DFT results

PET-OMAD-S (machine-learned potential) run on Mg2Pb3S3Se2 (space group Imm2), biaxially strained by -1% in the (001) plane finished: mean atomic volume = 23 Å3/atom
PBEsol, at 300 K with vibrations, on the crystal relaxed again in that run on AlB2-type tantalum diboride finished: mean atomic volume = 9 Å3/atom; vs lab value: volume 8.93 Å³/atom (diffraction)
r2SCAN run on Rh4Pt5Zn intermetallic (space group P4/mmm) finished: mean atomic volume = 14 Å3/atom
r²SCAN+rVV10 run on CsTaO3 (cesium tantalate) (space group P21/c) finished: mean atomic volume = 19 Å3/atom
r2SCAN run on NaSH (sodium hydrosulfide) (space group P21/m) finished: mean atomic volume = 17 Å3/atom
r2SCAN run on holmium palladium germanide (Ho2PdGe6) (space group Amm2) finished: mean atomic volume = 20 Å3/atom
r2SCAN run on Ti3Ni2Pd intermetallic (space group P4/mmm) finished: mean atomic volume = 14 Å3/atom
r2SCAN run on yttrium rhodium phosphide (YRhP) (space group P213) finished: mean atomic volume = 19 Å3/atom
r2SCAN run on Mn3Zn2Ga (space group P-3m1) finished: mean atomic volume = 14 Å3/atom
r2SCAN run on Pa (space group Fm-3m) finished: mean atomic volume = 25 Å3/atom; vs lab value: Pa (I4/mmm): volume 24.94 Å³/atom (diffraction)
r2SCAN run on PdPtAu (space group C2/m) finished: mean atomic volume = 16 Å3/atom
AM05 run on Mn3CrRu4 intermetallic (space group Im-3m) finished: mean atomic volume = 13 Å3/atom
Stillinger-Weber (force field) run on HgCdTe2 (space group P63mc) finished: mean atomic volume = 34 Å3/atom
PET-OMAD-S (machine-learned potential) run on Ga4NAs2P (space group R3m) finished: mean atomic volume = 19 Å3/atom
r²SCAN+rVV10 run on copper arsenide (Cu2As) (space group P4/nmm), spin polarization neglected finished: mean atomic volume = 14 Å3/atom; vs lab value: Cu2As (P4/nmm): volume 14.21 Å³/atom (diffraction)
HSE06 run on chromium rhodium oxide (CrRhO3) (space group R32) finished: mean atomic volume = 10 Å3/atom
r2SCAN run on NbGa3 intermetallic (space group I4/mmm) finished: mean atomic volume = 16 Å3/atom; vs lab value: volume 15.65 Å³/atom (293 K, diffraction)
r²SCAN+rVV10 run on C2H10Cl2N2 (space group P21/c) finished: mean atomic volume = 9 Å3/atom; vs lab value: volume 9.33 Å³/atom (100 K, diffraction)
HSE06 run on Na2AgSiO4 (space group P4/nmm) finished: mean atomic volume = 14 Å3/atom
r2SCAN run on aluminum bismuth telluride (AlBiTe2) (space group C2/c) finished: mean atomic volume = 31 Å3/atom
EAM (force field) run on CoCu (space group P3m1), at 2 GPa finished: mean atomic volume = 11 Å3/atom
PBEsol run on IrAgCu3 intermetallic (space group Cm), biaxially strained by +3.6% in the (001) plane finished: mean atomic volume = 14 Å3/atom
rev-vdW-DF2 run on Ge2Bi2S5 (space group P-3m1) finished: mean atomic volume = 23 Å3/atom
HSEsol run on ordered NaBr0.5I0.5 (space group R-3m) finished: mean atomic volume = 29 Å3/atom
PBEsol run on VPd2 intermetallic (space group Immm) finished: mean atomic volume = 14 Å3/atom; vs lab value: volume 14.18 Å³/atom (diffraction)
PBEsol run on TaGeSb (space group P4/nmm) finished: mean atomic volume = 19 Å3/atom
r²SCAN+D3(BJ) run on Hg3Bi2S2Cl8 (space group C2/m), biaxially strained by +0.8% in the (100) plane finished: mean atomic volume = 27 Å3/atom; vs lab value: unstrained Hg3Bi2S2Cl8 (C2/m): volume 26.40 Å³/atom (293 K, diffraction)
N12 run on In2Al5As4Sb3 (space group R3m) finished: mean atomic volume = 26 Å3/atom
r²SCAN+rVV10 run on osmium gallium germanide (Os4GaGe3) (space group R3) finished: mean atomic volume = 14 Å3/atom
SevenNet-l3i5 (machine-learned potential) run on NbNi intermetallic (space group P4/mmm) (remark: doubtful: it relaxed to a cell whose proportions differ from the given one's by over 8%) finished: mean atomic volume = 15 Å3/atom
HSE03 run on Ta3W2Mo intermetallic (space group P4/mmm) finished: mean atomic volume = 17 Å3/atom
r²SCAN+rVV10 run on CsAgHg2Si2Te6 (space group P-1) finished: mean atomic volume = 36 Å3/atom